DFT results

r2SCAN+U predicts that MnGa2MoO8 (Cmmm) has a bulk modulus of 202 GPa. r2SCAN gives Li4HfS4 (I-42m) a bulk modulus of 26 GPa. r2SCAN predicts that B2SO6 (Ibam) has a bulk modulus of 82 GPa. PET-OMat-S (machine-learned potential) gives Cu2CrGaO4 (C2/m) a bulk modulus of 146 GPa. r2SCAN+U predicts that chromium niobate (Pbcn) has a bulk modulus of 242 GPa. As measured, CrNbO4 (alloy, P42/mnm) has a bulk modulus of 180 GPa. r2SCAN gives YHf2Zn6 (P6/mmm) a bulk modulus of 104 GPa. MACE-MPA-0 (machine-learned potential) predicts that Fe2CoPdNi4 (P4/mmm) ((1+1) SL) has a bulk modulus of 194 GPa. r2SCAN gives Zr4MoRuC2N2 (Pmma) a bulk modulus of 249 GPa.